DFT results

MgFe2O5 in Cmcm (at 600 K) was studied in r2SCAN+U, where its lattice thermal conductivity (κ_l) along [100] equals 3.1 W/m-K, its κ_lat (b axis) equals 3.8 W/m-K and its κ_L,c equals 4.3 W/m-K.

Within r2SCAN+rVV10, C13H15ClN2O in P21 is found to have an elastic constant C44 of 3.5 GPa, an elastic constant C55 of 7.3 GPa, an elastic constant C66 of 5.0 GPa, an elastic constant C15 of 6.5 GPa, an elastic constant C25 of -2.5 GPa and an elastic constant C35 of 0.7 GPa.

ordered Sc3.5In1.5N in I4/mmm was studied in HSE06 hybrid DFT, where its calculated band gap equals 0.00 eV.

Within r2SCAN meta-GGA, intermetallic Sc4ZrRu in P4/mmm is found to have an average Sc Bader charge of 1.05 e, an average Zr Bader charge of -1.71 e and an average Ru Bader charge of -2.51 e.

Within r2SCAN+U, barium manganese titanium oxide (Ba3MnTi2O9) in P-3m1 is found to have a magnetic moment per atom of 0.00 μB/atom.

ordered ScSe0.5Te0.5 in R3m was studied in DFT (PBEsol), where its θ_D from elastic constants equals 332.0 K.

Within r2SCAN meta-GGA, intermetallic ScIr2Ga2 in P4/mbm is found to have a local magnetic moment on Sc of 0.21 μB.

Ni2Ge3O8 in C2/m was studied in r2SCAN+U, where its mean vibrational wavenumber of the Ni sublattice equals 220 cm⁻¹, its mean vibrational wavenumber of the Ge sublattice equals 285 cm⁻¹ and its mean vibrational wavenumber of the O sublattice equals 508 cm⁻¹.

Within r2SCAN meta-GGA, vanadium rhodium antimonide (VRhSb) in F-43m is found to have a softest optical mode frequency at q = 0 (negative if unstable) of 200.3 cm⁻¹.

Within r2SCAN meta-GGA, scandium vanadium carbide (ScVC2) in Pnma is found to have a mean atomic volume of 10.9 A^3/atom.

double perovskite Ca2InSbO6 (at 300 K) was studied in r2SCAN meta-GGA, where its third-order anharmonic force in classically sampled thermal configurations as a percent of the harmonic force equals 15, its % of heat-carrying phonon scattering from 4ph processes equals 13 and its percentage of lattice thermal conductivity from wave-like tunnelling equals 11.

Within r2SCAN meta-GGA, Ag2In2GeS6 in Cc (remark: signs depend on the cell's orientation) is found to have a piezoelectric stress coefficient e11 of 0.06 C/m2, a piezoelectric stress coefficient e12 of -0.08 C/m2, a piezoelectric stress coefficient e13 of -0.10 C/m2, a piezoelectric stress coefficient e15 of 0.01 C/m2, a piezoelectric stress coefficient e24 of 0.13 C/m2 and a piezoelectric stress coefficient e26 of -0.13 C/m2.

La2Rh2Sn in C2/c was studied in r2SCAN meta-GGA, where its principal EFG component V_zz at the Sn site equals 2.91 ×10²¹ V/m² and its asymmetry parameter of the electric field gradient at Sn equals 0.28.

Within r2SCAN meta-GGA, Yb4(AsO2)2(AsO3)(AsO4) in P1 is found to have a mean atomic volume of 14.3 A^3/atom.

1T-TiSe2 in P-3m1 was studied in rev-vdW-DF2, where its mean atomic volume equals 21.4 A^3/atom. As measured, it has a volume of 21.80 Å³/atom (diffraction).

Within r2SCAN+rVV10 with HSE06 band edges, rhombohedral ZnTiO3 (10-14)/tetragonal Ba2HfS4 (001) is found to have a VBO (ZnTiO3 relative to Ba2HfS4) of -2.02 eV and a CBO (ZnTiO3 relative to Ba2HfS4) of 1.11 eV.